DFT results

## monoclinic KFeCr2O8 (#12)
r²SCAN+U results
average volume per atom: 15.1 Å³/atom

## orthorhombic YZn2In (#51)
DFT-r2SCAN results
average volume per atom: 20.2 Å³/atom

## tetragonal W2Rh9Zn (#123)
DFT-r2SCAN results
average volume per atom: 14.0 Å³/atom

## rhombohedral Ba3V2S8 (#166)
r²SCAN+rVV10 results
average volume per atom: 25.8 Å³/atom

## LiPrW2O8 (P-1)
DFT-r2SCAN results
average volume per atom: 13.2 Å³/atom
measured: volume 12.93 Å³/atom (diffraction)

## hexagonal Mg2BeBN3 (#194)
DFT-r2SCAN results
average volume per atom: 10.8 Å³/atom

## monoclinic Au4Cu2Li2Zn (#12)
DFT-HSE06 results
average volume per atom: 15.1 Å³/atom

## Cu2TiSe2Te (Imm2), -3% biaxial strain in the (001) plane
DFT-r2SCAN results
average volume per atom: 22.9 Å³/atom

## cubic Zn12Al17 (#217)
DFT-r2SCAN results
average volume per atom: 15.5 Å³/atom

## Sc2GeS (R-3m)
DFT-PBEsol results
average volume per atom: 18.6 Å³/atom

## tetragonal RbKAu4P2 (#82)
DFT (LDA) results
average volume per atom: 29.2 Å³/atom

## rhombohedral Na2PbMnCl6 (#146)
r²SCAN+U+rVV10 results
average volume per atom: 25.3 Å³/atom